Calculated properties

We ran r²SCAN+rVV10 on the holmium oxide Ho₂O₃ in #12 and found that its maximum acousto-optic figure of merit M2 for longitudinal waves is 0.84 10⁻¹⁵ s³/kg, its maximum n⁷p²/(ρv) for Brillouin scattering is 53.9 10⁻⁹ m² s/kg, its pressure coefficient of the mean refractive index is 1.11 10⁻³ per GPa and its largest stress-optical coefficient is 4.56 per TPa.
When the lanthanum scandium sulfide LaSc₃S₄ in #221 is calculated with r²SCAN, the lowest ω_opt(Γ) (< 0 if imaginary) is 95.32 cm^-1.
We ran r²SCAN+rVV10 on the rubidium manganese uranium sulfide Rb₂Mn₂US₆ in #12 and found that its dNN(Mn–S) is 2.47 Å, its dNN(U–S) is 2.60 Å and its dNN(Rb–S) is 3.23 Å.
When ordered NaTaSe₁.₅S₀.₅ in #156 (ε_biax = +2% in the (0001) plane, all other strains zero) is calculated with GGA-PBEsol, the calculated electronic band gap is 0.4 eV.
We ran r²SCAN+rVV10 on Sr(101̄1) grown on Mg₃P₂(110) (remark: this method failed a lab check: work of separation) and found that its ideal work of separation (W_sep) is 1.15 J m⁻².
We ran r²SCAN with HSE06's shift on glassy Ta₀.₅₉Sc₀.₂₃Ti₀.₁₃La₀.₀₅Ox (remark: a learned potential made the glass) and found that its calculated Tauc optical gap is 4.467 eV and its refractive index (633 nm) is 2.144.
When DyVO4 in I41/amd is calculated with r²SCAN+rVV10, the shear elastic modulus is 55 GPa and the E is 147 GPa.
We ran r²SCAN on the strontium calcium magnesium fluoride SrCa₂MgF₈ in #10 and found that its VB1–VB2 splitting is 0.00 eV.
When intermetallic MgAg₂In in #225 is calculated with r²SCAN, the reflectance (λ = 450 nm) is 74 %, the reflectance (λ = 550 nm) is 66 %, the reflectance (λ = 633 nm) is 63 % and the reflectance (λ = 650 nm) is 62 %.
In the lab, CaMgSn (Pnma) shows a volume of 26.68 Å³/atom (diffraction). We ran r²SCAN on intermetallic CaMgSn in #11 and found that its cell volume per atom is 27 Å^3/atom.
When ordered Si₀.₅Ge₀.₅S₂ in #5 is calculated with HSE, the calculated electronic band gap is 4.0 eV.
When the strontium copper sulfide SrCu₂S₂ in #62 (temperature: 300 K) is calculated with r²SCAN, the intragranular κ_lat along the a axis (grain size 100 nm) is 0.84 W/(m K), the lattice contribution to the thermal conductivity along b within one grain of size 100 nm is 1.2 W/(m K) and the c-axis κph within one 100 nm crystallite is 0.92 W/(m K).
When Sc2Cr4Ge3C3 in C2/c is calculated with r²SCAN, the main component Vzz of the EFG tensor at Sc is -1.07 ×10²¹ V/m², the η of the EFG at Sc is 0.73, the Sc NQCC (absolute value) is 5.71 MHz and the highest-frequency Sc NQR line is 1.15 MHz.
We ran r²SCAN+U+rVV10 on Ge2VF8 in P-1 and found that its main component Vzz of the EFG tensor at Ge is -20.6 ×10²¹ V/m², its η of the EFG at Ge is 0.30, its Ge NQCC (absolute value) is 97.5 MHz, its highest-frequency Ge NQR line is 16.1 MHz, its main component Vzz of the EFG tensor at V is -0.98 ×10²¹ V/m² and its η of the EFG at V is 0.67.
We ran optB88-vdW on the cadmium platinum tin oxide CdPtSn₂O₆ in #65 (pressurized to 1.5 GPa) and found that its density of electronic states g(E) within roughly 0.2 eV on either side of the Fermi level is 0.078 states/eV per atom.
We ran r²SCAN+rVV10 on GaP(110) deposited on ZnSnP₂(110) (remark: not checked against measurements) and found that its valence band offset Ev(GaP) − Ev(ZnSnP₂) is -0.20 eV and its conduction band offset Ec(GaP) − Ec(ZnSnP₂) is 0.29 eV.
We ran r²SCAN + spin-orbit coupling on C5H3N3 in P212121 and found that its r2SCAN-calculated gap including spin-orbit effects is 3.51 eV.
We ran r²SCAN on ZnSeO₃ in #62 (temperature: 300 K) and found that its median mean free path of heat-carrying phonons is 5.5 nm, its median vg of heat-carrying phonons is 2.5 km/s and its median lifetime of heat-carrying phonons is 2.0 ps.
We ran HSE on SrTi(AsO₄)₂ in #147 and found that its calculated electronic band gap is 4.3 eV.
We ran HSE on the barium lanthanum gallium oxide Ba₅La₃Ga₄O₁₆ in #1 and found that its largest sphere-integrated O moment magnitude is 0.32 μ_B.
When intermetallic LaNiBi in #216 is calculated with AM05 (remark: doubtful), the ε∞ (isotropic average) is 23.60 and the zero-frequency electronic refractive index (directional average) is 4.858.
When Rb2InH5 in I4mm is calculated with DFT-LDA, the harmonic average of the effective mass of holes over crystal directions is 0.857 m_e.
We ran PET-OMAD-S (machine-learned potential) on the yttrium gallium hydride YGaH₆ in #166 ((0001) biaxial strain, ε = +2%) and found that its lowest ω_opt(Γ) (< 0 if imaginary) is -141.1 cm^-1.
We ran r²SCAN on ordered Cd₀.₂₅Zn₀.₇₅O in #63 and found that its ρ is 5.78 g/cm³, its decomposition energy (negative if stable) is 55 meV per atom and its cohesive energy of the solid is 3.57 eV per atom.